First-principles data

Mg₂HfSnO₆ (space group R3) by DFT (r2SCAN) => second-order elastic constant C11 316 GPa, second-order elastic constant C12 123 GPa, second-order elastic constant C13 106 GPa, second-order elastic constant C33 284 GPa, second-order elastic constant C44 104 GPa, second-order elastic constant C14 2.9 GPa
non-crystalline AsS (atomic ratio As:S = 23:77) by r2SCAN+rVV10 (remark: a learned potential made the glass) => mean Born charge of As 1.71 e, mean Born charge of S -0.52 e
CuFe2(P2O7)2 (space group P21/c) by r2SCAN+U => mean atomic spin moment of copper including its induced spin density 1 μB, mean atomic spin moment of iron including its induced spin density 5 μB
MgMn₅FeO₁₂ (space group P1) by r2SCAN+U+rVV10 => vertical distance between the top and bottom atoms of a layer 6.88 Å, strain ε of the layer when freed from the bulk 0.0 %, bulk layer spacing d 9.32 Å, nearest atom-pair distance across the interlayer gap 2.91 Å
Ba₂Ga₃Al₅ (space group Ibam) by DFT (r2SCAN) => second-order elastic constant C44 35.9 GPa, second-order elastic constant C55 46.7 GPa, second-order elastic constant C66 45.1 GPa
MnNbS₄ (space group C2/m) by r2SCAN+rVV10 => size of the Nb NMR quadrupolar coupling CQ 44.8 MHz, highest zero-field quadrupole resonance frequency of the Nb nuclei 7.42 MHz
C6H10CoO6 (space group C2/c) by r2SCAN+U+rVV10 => second-order elastic constant C11 65.6 GPa, second-order elastic constant C12 23.7 GPa, second-order elastic constant C13 41.3 GPa, second-order elastic constant C22 37.8 GPa, second-order elastic constant C23 29.1 GPa, second-order elastic constant C33 70.0 GPa
ScRhPt₂ (space group P4/mmm) by optB88-vdW => K0 202 GPa
GeAsSe (space group Pnna), biaxially strained by +2.25% in the (001) plane by CAM-B3LYP => theoretical electronic band gap 4.83 eV
Sr₄Zr₃Ti₃O₁₆ (space group I4̄m2) by DFT (r2SCAN) => ΔHf -3.50 eV per atom
CoNi₇B₄ (space group Amm2), +2% strain applied along the [001] axis by SOGGA => magnetization M 0.05 μ_B/atom
Fm-3m VH2(110) on F-43m YPtSb(110) by r2SCAN+rVV10 => shortest distance across the interface 2.11 Å, interface dipole 0.160 eV
Pt₂O₃F₂ (space group P1̄) by DFT (r2SCAN) => theoretical electronic band gap 0.00 eV
Mg₃Ta₂O₈ (space group C2/c) by DFT (r2SCAN) => Raman shift of the strongest line 838 cm^-1, area percentage of the strongest Raman peak 21, scattering efficiency of the most intense Raman band 69 ×10⁻⁹ per cm per sr, spectrally integrated Raman efficiency (all bands) 330 ×10⁻⁹ per cm per sr, isotropic average of the electronic dielectric tensor 3.46
Fe₂Pd₃Pt (space group Cmcm) by DFT (r2SCAN) => nearest-neighbour Fe–Pd distance 2.60 Å, nearest-neighbour Fe–Pt distance 2.66 Å
LiGeNbO5 (space group Pnma) by DFT (r2SCAN) => electron effective mass along b 1.5 mₑ, effective electron mass in the a direction 2.5 mₑ
PbSnS₂ (space group Amm2) by DFT (r2SCAN) (remark: doubtful: it includes the strain energy of another functional's geometry) => ΔHf -0.58 eV per atom
(Ta₀.₇₅Sb₀.₂₅)₂O₅ (space group C2/c), statistically disordered mixed crystal by hybrid DFT (HSE06) => theoretical electronic band gap 4.35 eV
La₂Ru₃Al (space group P6₃/mmc) by DFT (r2SCAN) => lanthanum 5d density of states at the Fermi energy per eV per lanthanum atom 0.53, lanthanum 4f density of states at the Fermi energy per eV per lanthanum atom 0.076, ruthenium 4d density of states at the Fermi energy per eV per ruthenium atom 0.75, aluminum 3p density of states at the Fermi energy per eV per aluminum atom 0.38
Lu(CH₃ON)₂(HCO₂)₃ (space group C2) by DFT (r2SCAN) => K0 41 GPa
TlGdSeS (space group R3m), 155Gd Mössbauer spectrum by r2SCAN+rVV10 => gadolinium isomer shift δIS (rel. to source in SmPd₃ matrix) 0.51 mm/s, Gd Mössbauer quadrupole coupling constant e²qQ 1.62 mm/s, principal EFG component Vzz at the Gd site 3.69 ×10²¹ V/m², electric field gradient asymmetry η at the gadolinium nucleus 0.04
MnF4 (space group P21/c) by r2SCAN+U+rVV10 => mh* at 18° from [101̄] 21 mₑ, hole effective mass along the b axis 34 mₑ
TaPd₆Al (space group P4/mmm), neutral Ta-site vacancy (VTa), pure-element reservoirs, 32-atom supercell by LAK (remark: doubtful: it includes the strain energy of another functional's geometry) => defect formation energy 1.45 eV
cubic magnesium silicide by PET-OMat-S (machine-learned potential) => ΔHf -0.15 eV per atom [lab value: formation enthalpy -67 kJ/mol]